Computed values

We ran r2SCAN on tetragonal Fe$_3$B$_2$ in #127 (at 6 GPa) and found that its net magnetic moment μ is 1.34 μB/atom.
When AgZnIn2 in Amm2 is calculated with r2SCAN, the L* (CIELAB colour) is 93, the CIELAB a* is 0.00, the colour coordinate b* is 0.00 and the C* value in CIELAB color space is 1.
When melt-quenched amorphous Co$_{71}$Mo$_5$B$_{24}$ (at.%) is calculated with r2SCAN (remark: a learned potential made the glass; this method failed its lab check), the κ$_L$(300 K) is 0.88 W/(m K).
When tetragonal BaMg$_4$Zn$_4$ in #137 is calculated with r2SCAN, the real relative permittivity (n² − k²) at 633 nm is -9.9 and the absorptive part ε$_2$ of the complex permittivity for 633 nm light is 19.
When CaPt3O6 in Cmmm is calculated with r2SCAN, the c$_V$(298 K) is 0.253 J/(g K).
When tetragonal Al$_2$SiS in #122 (-1% uniaxial strain along [100]) is calculated with r2SCAN, the frequency of the lowest Γ-point optical mode (negative values denote imaginary frequencies) is 127.8 cm^-1, the directionally averaged lattice thermal conductivity κ$_L$ at 300 K is 24.54 W/(m K), the κ$_{lat}$ ⊥ c at 300 K is 24.67 W/(m K), the c-axis phonon thermal conductivity κ$_{ph}$ at T = 300 K is 24.28 W/(m K) and the κ$_l$,avg (300 K, no isotope scattering) is 24.72 W/(m K).
We ran r2SCAN on orthorhombic CaMgSi in #62 and found that its crystal density is 2.25 g/cc, its E$_{hull}$ (compound itself excluded from the hull) is -80 meV/atom and its crystal binding energy relative to isolated atoms is 3.33 eV/atom.
When tetragonal Zr$_2$InGa$_2$ in #127 is calculated with PBEsol, the density of states within about 0.4 eV of the Fermi energy is 0.474 states/eV per atom.
We ran r2SCAN on rhombohedral Nb$_3$Mo$_3$AlSn in #146 and found that its crystal density is 8.75 g/cc, its E$_{hull}$ (compound itself excluded from the hull) is 32 meV/atom, its crystal binding energy relative to isolated atoms is 5.59 eV/atom and its total density of states (TDOS) at E$_F$ is 0.50 per eV per atom.
We ran r²SCAN+rVV10 on monoclinic Sc$_4$Bi$_2$SbTe in #10 and found that its real relative permittivity (n² − k²) at 633 nm is 9.6 and its absorptive part ε$_2$ of the complex permittivity for 633 nm light is 13.
We ran r²SCAN + SOC on hole-type charge carriers in cubic CaPd$_3$O$_4$ in #223 (remark: The undoped crystal's own electrons and holes change the coefficient by 10 μV/K or more up to 10²⁰ per cm³ at 300 K, up to 10²¹ at 600 K and up to 10²¹ at 900 K, and the second set's often at heavier doping and lower temperature too. Those values, of which some even have their sign reversed, hang on the overlap, and on giving electrons and holes the same relaxation time. r2SCAN can close a real gap) and found that its peak τ-scaled power factor σS²/τ at 300 K is 19 ×10¹⁰ W/(m K² s), its peak τ-scaled power factor σS²/τ at 600 K is 32 ×10¹⁰ W/(m K² s) and its peak τ-scaled power factor σS²/τ at 900 K is 30 ×10¹⁰ W/(m K² s).
We ran BLYP on cubic NaI in #225 and found that its V/N is 37.0 Å³ per atom. In experiments on it, the volume is 33.90 Å³/atom (diffraction).
We ran r2SCAN on Fe2CoRuP2 in Pmc21 and found that its principal EFG component V$_{zz}$ at the Co site is -1.01 ×10²¹ V/m², its (V$_{xx}$ − V$_{yy}$)/V$_{zz}$ at the Co site is 0.97, its Co quadrupolar coupling magnitude is 10.3 MHz, its maximum cobalt nuclear quadrupole resonance (NQR) frequency is 1.98 MHz, its principal EFG component V$_{zz}$ at the Ru site is 5.08 ×10²¹ V/m² and its (V$_{xx}$ − V$_{yy}$)/V$_{zz}$ at the Ru site is 0.60.
When Pm on Ga's site in Ga2SiSe in I-42d (in the growth that favours it most) is calculated with r²SCAN with HSE06 band edges, the formation energy ΔE$_f$ with the Fermi level at the center of the bandgap is 3.13 eV.
When trigonal In$_2$Ga$_4$O$_9$ in #165 (at 300 K) is calculated with r2SCAN, the lattice contribution to the thermal conductivity parallel to a is 6.3 W/(m K), the lattice thermal conductivity along [010] is 6.3 W/(m K) and the lattice thermal conductivity κ$_l$ in the c direction is 8.8 W/(m K).
We ran optB88-vdW on tetragonal BiFeO$_3$ in #99 (-1.5% uniaxial strain along [100]) and found that its calculated energy gap is 0.50 eV.